Computed values

wurtzite ZnS (P6_3mc, #186) by revPBE+D3 → lowest optical phonon at the zone centre (negative if imaginary) 53.84 cm⁻¹
PbZnSe2 (P-4m2), on the lattice of CdZnSe2 by DFT (LDA) → lowest optical phonon at the zone centre (negative if imaginary) -52.43 cm⁻¹
BeZnS2 (P3m1, #156), +3% uniaxial strain parallel to [0001] by DFT-PBEsol → lowest optical phonon at the zone centre (negative if imaginary) 110.5 cm⁻¹, mean lattice thermal conductivity at 300 K 28.28 W/(m K), lattice thermal conductivity across the c axis at 300 K 30.19 W/(m K), lattice thermal conductivity along the c axis at 300 K 24.44 W/(m K), mean lattice thermal conductivity at 300 K with a single isotope of each element 30.29 W/(m K)
Hf2TiTaN4 (I-4m2, #119) by DFT-PBEsol → lowest optical phonon at the zone centre (negative if imaginary) 122.9 cm⁻¹
TiVCN (P3m1, #156) by MACE-MPA-0 (machine-learned potential) → lowest optical phonon at the zone centre (negative if imaginary) 206.2 cm⁻¹
TaPt2Al (P4/mmm, #123) by DFT-r2SCAN → lowest optical phonon at the zone centre (negative if imaginary) 84.50 cm⁻¹
delta′-NbN by DFT-r2SCAN → lowest optical phonon at the zone centre (negative if imaginary) 174.5 cm⁻¹, resistivity from phonons at 300 K (in the basal plane) 19.65 μΩ cm, resistivity from phonons at 300 K (along c) 15.68 μΩ cm, electron-phonon coupling constant λ 0.184, electrons' mean free path at 300 K 15.44 nm; vs lab value: NbN (Fm-3m): electron–phonon coupling constant = 0.906 (by McMillan's formula); NbN (phase not stated): resistivity = 60 μΩ cm (293 K), resistivity = 78 μΩ cm
PbAg2S2 (P-3m1) by DFT-PBEsol → lowest optical phonon at the zone centre (negative if imaginary) 49.27 cm⁻¹
half-Heusler LuNiSb by DFT-PBEsol → lowest optical phonon at the zone centre (negative if imaginary) 161.4 cm⁻¹, mean lattice thermal conductivity at 300 K 12.13 W/(m K), mean lattice thermal conductivity at 300 K with a single isotope of each element 12.32 W/(m K); vs lab value: thermal conductivity = 5.9 W/(m K) (polycrystal, 300 K, less the electrons' part, laser flash)
Ti2NbRu3 (P4/mmm, #123) by DFT-PBEsol → lowest optical phonon at the zone centre (negative if imaginary) 105.8 cm⁻¹
AlCu (P6_3/mmc, #194) by DFT-PBEsol → lowest optical phonon at the zone centre (negative if imaginary) 159.4 cm⁻¹
In2GaN3 (P-3m1, #164) by DFT-r2SCAN → lowest optical phonon at the zone centre (negative if imaginary) 81.10 cm⁻¹